CoTcCl$_{6}$ (cobalt technetium chloride) (space group P2/m) (double counting: following, kelvin: 600) was studied in PBEsol+DMFT at 600 K, paramagnetic, where its DMFT band gap in the paramagnetic phase equals 1.7 eV and its maximum single-axis long-lived local moment of the paramagnetic phase from DMFT equals 2.9 μB.
ordered ZnS$_{0.5}$Se$_{0.5}$ (space group P3m1) was studied in Stillinger-Weber (force field) (remark: without LO-TO splitting), where its maximum zone-center phonon frequency (no LO-TO splitting) equals 445 cm-1.
Within r²SCAN, Ni$_{2}$H (nickel hydride) (space group Pn-3m) is found to have a highest Γ-point phonon frequency without LO–TO splitting of 1372 cm-1, a min. optical phonon freq. of 138 cm-1 and a vibrational frequency of hydrogen moving in phase with its own copies of 1348 cm-1.
Cr$_{4}$AlB$_{4}$ (chromium aluminum boride) (space group Immm) was studied in r²SCAN, where its K$_{0}$ equals 273 GPa.
ZnV$_{2}$MoO$_{9}$ (zinc vanadium molybdenum oxide) (space group P4/n) was studied in r²SCAN, where its magnetic moment per atom equals 0.0 μB/atom.
Within r²SCAN, tantalum oxide phosphate (space group P-4m2) is found to have an E$_{f}$ of -2.8 eV/atom.
the Li-Au-Sn compound LiAu$_{2}$Sn (space group P6$_{3}$/mmc) was studied in r²SCAN, where its ρ$_{calc}$ equals 11.36 g/cm³, its E$_{hull}$ (compound itself excluded from the hull) equals 6 meV per atom, its cohesive energy of the solid equals 3.27 eV/atom and its density of states at the Fermi level equals 0.22 per eV per atom.
Within G0W0 with spin-orbit coupling, K$_{2}$LiNbO$_{4}$ (potassium lithium niobium oxide) (space group C2/m) is found to have a calculated bandgap of 6.8 eV.
Within GGA-PBEsol, antifluorite dipotassium selenide (space group Fm-3m) is found to have a softest optical mode frequency at q = 0 (negative if unstable) of 121.7 cm-1, a direction-averaged lattice contribution to the thermal conductivity at 300 K of 2.849 W/m-K and an isotropic average of the lattice thermal conductivity tensor at 300 K in the absence of isotopic disorder of 2.882 W/m-K.
Within r²SCAN, of the electrons alone, at long wavelengths, Li$_{3}$TlF$_{6}$ (lithium thallium fluoride) (space group P-3c1) is found to have a refractive index of 1.534 and a birefringence of 0.046.
Within GGA-PBEsol, a neutral Hf vacancy in TiHfCN (space group R3m) (28-atom cell, from the pure elements) (remark: doubtful: it includes the strain energy of another functional's geometry) is found to have a formation energy E$_{f}$ of 6.0 eV.
Within HSE (33% exact exchange) with charged-cell correction, sodium-doped SnSe with a dopant concentration of 10^18.93 cm⁻³, grown at 345 °C and anion share 1 is found to have an acceptor ionization energy of 0.00300 eV.
calcium magnesium nitride (space group P-3m1) (-0.8% equibiaxial strain in (0001)) was studied in GGA-PBEsol, where its K$_{0}$ equals 112 GPa.
NiReSbO$_{6}$ (space group P4$_{2}$nm) was studied in r²SCAN, where its highest magnetic moment on any atom equals 1.60 μB, its saturation magnetization equals 0.00 T and its absolute value of the spin polarization at E$_{F}$ equals 41 %.
Within GGA-PBE, ZrBr (space group C2/m) is found to have a V/N of 27 Å³ per atom. As measured, ZrBr (R-3m) has a volume of 24.86 Å³/atom (diffraction).
LaTiNbO6 (space group R3) was studied in r²SCAN, where its magnetic moment per atom equals 0.0 μB/atom.